formula & symmetry & functional & result & lab value \\
\hline
orthorhombic Mn₃O₅F & Pmn2₁ & r²SCAN+U & energy above the hull (EAH) 37 meV/atom; Fermi-level density of states 0.14 per eV per atom; γ_bare 3.06 mJ/(mol K²); calculated density 4.95 g/cm³ & - \\
NdCuAl3 & I4mm & r²SCAN & energy above the hull (EAH) 0.0 meV/atom; Fermi-level density of states 0.25 per eV per atom; γ_bare 2.90 mJ/(mol K²); calculated density 5.08 g/cm³ & - \\
hexagonal Nb₅Ge₃B & P6₃/mcm & r²SCAN & energy above the hull (EAH) 0.0 meV/atom; atomisation energy per atom 6.19 eV atom⁻¹; Fermi-level density of states 0.49 per eV per atom; γ_bare 10.26 mJ/(mol K²); calculated density 8.33 g/cm³ & - \\
TaTcIrAl & F-43m & r²SCAN & energy above the hull (EAH) 0.0 meV/atom; atomisation energy per atom 7.06 eV atom⁻¹; Fermi-level density of states 0.02 per eV per atom; γ_bare 0.24 mJ/(mol K²); calculated density 13.9 g/cm³; formation energy with SOC -0.828 eV atom⁻¹ & - \\
tetragonal Ga₄Rh₂Ru & I4/mmm & r²SCAN & energy above the hull (EAH) 54 meV/atom; atomisation energy per atom 4.63 eV atom⁻¹; Fermi-level density of states 0.51 per eV per atom; γ_bare 8.40 mJ/(mol K²); calculated density 9.33 g/cm³ & - \\
rhombohedral Mn₇V₆ & R3̄m & r²SCAN & energy above the hull (EAH) 265 meV/atom; atomisation energy per atom 3.84 eV atom⁻¹; Fermi-level density of states 0.76 per eV per atom; γ_bare 23.3 mJ/(mol K²); calculated density 6.87 g/cm³ & - \\
orthorhombic InAu₃Ca₄ & Pmm2 & r²SCAN & energy above the hull (EAH) 41 meV/atom; atomisation energy per atom 3.37 eV atom⁻¹; Fermi-level density of states 0.59 per eV per atom; γ_bare 11.20 mJ/(mol K²); calculated density 6.80 g/cm³; formation energy with SOC -0.754 eV atom⁻¹ & - \\
RbNa6Hg4 & P-6m2 & r²SCAN & energy above the hull (EAH) 19 meV/atom; atomisation energy per atom 1.01 eV atom⁻¹; Fermi-level density of states 0.44 per eV per atom; γ_bare 11.3 mJ/(mol K²); calculated density 4.98 g/cm³; formation energy with SOC -0.220 eV atom⁻¹ & - \\
monoclinic NiCr₃P₄ & Pm & r²SCAN & energy above the hull (EAH) 54 meV/atom; atomisation energy per atom 4.08 eV atom⁻¹; Fermi-level density of states 0.40 per eV per atom; γ_bare 7.44 mJ/(mol K²); calculated density 5.55 g/cm³ & - \\
triclinic Rh₂Ni₁₃ & P1̄ & r²SCAN & energy above the hull (EAH) 7 meV/atom; atomisation energy per atom 4.75 eV atom⁻¹; Fermi-level density of states 1.01 per eV per atom; γ_bare 35.7 mJ/(mol K²); calculated density 9.69 g/cm³ & - \\
orthorhombic SnFe₃ & Pmmn & r²SCAN & energy above the hull (EAH) 115 meV/atom; atomisation energy per atom 4.20 eV atom⁻¹; Fermi-level density of states 0.49 per eV per atom; γ_bare 4.68 mJ/(mol K²); calculated density 8.39 g/cm³; formation energy with SOC 0.116 eV atom⁻¹ & - \\
alpha-SrSi₂ & - & r²SCAN & energy above the hull (EAH) 0.0 meV/atom; atomisation energy per atom 4.13 eV atom⁻¹; Fermi-level density of states 0.11 per eV per atom; γ_bare 0.75 mJ/(mol K²); calculated density 3.41 g/cm³ & density 3.45 g/cm³ (cubic, about 1.5 wt% Ca impurity, X-ray density) \\
orthorhombic Bi₃Se₄ & Cmmm & r²SCAN+rVV10 & energy above the hull (EAH) 89 meV/atom; atomisation energy per atom 2.96 eV atom⁻¹; Fermi-level density of states 0.39 per eV per atom; γ_bare 6.44 mJ/(mol K²); calculated density 7.49 g/cm³; formation energy with SOC -0.272 eV atom⁻¹ & Bi3Se4 (R-3m): formation enthalpy -204.5 kJ/mol, or -0.3028 eV/atom (powder, 298 K, EMF of concentration cells) \\
orthorhombic Cu₃IrY₄ & Pmm2 & r²SCAN & energy above the hull (EAH) 9 meV/atom; atomisation energy per atom 4.84 eV atom⁻¹; Fermi-level density of states 0.65 per eV per atom; γ_bare 12.24 mJ/(mol K²); calculated density 7.12 g/cm³; formation energy with SOC -0.425 eV atom⁻¹ & - \\
orthorhombic V₂TiAs₃ & Pmc2₁ & r²SCAN & energy above the hull (EAH) 96 meV/atom; atomisation energy per atom 4.47 eV atom⁻¹; Fermi-level density of states 0.26 per eV per atom; γ_bare 3.72 mJ/(mol K²); calculated density 6.33 g/cm³ & - \\
orthorhombic CuAg₂O₂ & Immm & r²SCAN & energy above the hull (EAH) 54 meV/atom; atomisation energy per atom 3.42 eV atom⁻¹; Fermi-level density of states 0.14 per eV per atom; γ_bare 1.70 mJ/(mol K²); calculated density 8.02 g/cm³ & - \\
hexagonal Ni & P6₃/mmc & r²SCAN & energy above the hull (EAH) 17 meV/atom; atomisation energy per atom 4.64 eV atom⁻¹; Fermi-level density of states 1.30 per eV per atom; γ_bare 3.07 mJ/(mol K²); calculated density 9.24 g/cm³ & Ni (Fm-3m): cohesive energy 4.47 eV per atom (heat of sublimation), Sommerfeld coefficient 7.11 mJ/(mol K²), density 8.91 g/cm³ (300 K, bulk) \\
monoclinic Al₂Cu₄Ba₃ & C2/m & r²SCAN & energy above the hull (EAH) 44 meV/atom; atomisation energy per atom 3.36 eV atom⁻¹; Fermi-level density of states 0.62 per eV per atom; γ_bare 13.14 mJ/(mol K²); calculated density 5.09 g/cm³ & - \\
WFe4Pt5 & P4/mmm & r²SCAN & energy above the hull (EAH) 11 meV/atom; atomisation energy per atom 5.82 eV atom⁻¹; Fermi-level density of states 0.57 per eV per atom; γ_bare 13.4 mJ/(mol K²); calculated density 16.16 g/cm³; formation energy with SOC -0.299 eV atom⁻¹ & - \\
Na4Pu3ZrS8 & R-3m & r²SCAN & energy above the hull (EAH) 15 meV/atom; atomisation energy per atom 4.59 eV atom⁻¹; Fermi-level density of states 0.51 per eV per atom; γ_bare 19.2 mJ/(mol K²); calculated density 5.30 g/cm³; formation energy with SOC -1.860 eV atom⁻¹ & - \\
orthorhombic ZnNiMg₂ & Imm2 & r²SCAN & energy above the hull (EAH) 76 meV/atom; atomisation energy per atom 2.50 eV atom⁻¹; Fermi-level density of states 0.37 per eV per atom; γ_bare 3.48 mJ/(mol K²); calculated density 4.61 g/cm³ & - \\
La2Au3Zn2 & Cmcm & r²SCAN & energy above the hull (EAH) 15 meV/atom; atomisation energy per atom 3.73 eV atom⁻¹; Fermi-level density of states 0.60 per eV per atom; γ_bare 9.87 mJ/(mol K²); calculated density 10.5 g/cm³; formation energy with SOC -0.746 eV atom⁻¹ & - \\
monoclinic Pa₂LaNa₃Te₆ & C2/m & r²SCAN+rVV10 & energy above the hull (EAH) 35 meV/atom; atomisation energy per atom 4.27 eV atom⁻¹; Fermi-level density of states 0.48 per eV per atom; γ_bare 13.7 mJ/(mol K²); calculated density 6.12 g/cm³; formation energy with SOC -1.225 eV atom⁻¹ & - \\
tetragonal Al₅Fe₄W & P4/mmm & r²SCAN & energy above the hull (EAH) 49 meV/atom; atomisation energy per atom 4.63 eV atom⁻¹; Fermi-level density of states 0.38 per eV per atom; γ_bare 8.9 mJ/(mol K²); calculated density 6.78 g/cm³; formation energy with SOC -0.174 eV atom⁻¹ & - \\
MgZr2Ta & Cmmm & r²SCAN & energy above the hull (EAH) 90 meV/atom; atomisation energy per atom 5.19 eV atom⁻¹; Fermi-level density of states 0.74 per eV per atom; γ_bare 7.00 mJ/(mol K²); calculated density 7.45 g/cm³; formation energy with SOC 0.075 eV atom⁻¹ & - \\
PdSi4P4 & P1 & r²SCAN & energy above the hull (EAH) 47 meV/atom; atomisation energy per atom 4.26 eV atom⁻¹; Fermi-level density of states 0.04 per eV per atom; γ_bare 0.90 mJ/(mol K²); calculated density 3.51 g/cm³ & - \\
tetragonal Ru₄MnTi₅ & P4/mmm & r²SCAN & energy above the hull (EAH) 5 meV/atom; atomisation energy per atom 5.88 eV atom⁻¹; Fermi-level density of states 0.33 per eV per atom; γ_bare 7.8 mJ/(mol K²); calculated density 8.14 g/cm³ & - \\
orthorhombic Au₃Ta & Pmmn & r²SCAN & energy above the hull (EAH) 60 meV/atom; atomisation energy per atom 4.57 eV atom⁻¹; Fermi-level density of states 0.32 per eV per atom; γ_bare 3.00 mJ/(mol K²); calculated density 18.58 g/cm³; formation energy with SOC -0.049 eV atom⁻¹ & - \\
ScMgPtAu & F-43m & r²SCAN & energy above the hull (EAH) 22 meV/atom; atomisation energy per atom 4.65 eV atom⁻¹; Fermi-level density of states 0.45 per eV per atom; γ_bare 4.28 mJ/(mol K²); calculated density 10.95 g/cm³; formation energy with SOC -0.937 eV atom⁻¹ & - \\
layered perovskite MoSr₂O₄ & I4/mmm & r²SCAN & energy above the hull (EAH) 0.0 meV/atom; atomisation energy per atom 5.69 eV atom⁻¹; Fermi-level density of states 0.14 per eV per atom; γ_bare 2.24 mJ/(mol K²); calculated density 5.61 g/cm³ & Sommerfeld coefficient 11.97 mJ/(mol K²) (below 10 K, by heat-pulse calorimetry, on a polycrystal) \\
orthorhombic Fe₂Se & Cmcm & r²SCAN+rVV10 & energy above the hull (EAH) 123 meV/atom; atomisation energy per atom 4.32 eV atom⁻¹; Fermi-level density of states 0.47 per eV per atom; γ_bare 3.33 mJ/(mol K²); calculated density 6.29 g/cm³ & - \\
orthorhombic Pd₃TaTi₄ & Pmmm & r²SCAN & energy above the hull (EAH) 55 meV/atom; atomisation energy per atom 5.27 eV atom⁻¹; Fermi-level density of states 0.93 per eV per atom; γ_bare 17.52 mJ/(mol K²); calculated density 8.96 g/cm³; formation energy with SOC -0.395 eV atom⁻¹ & - \\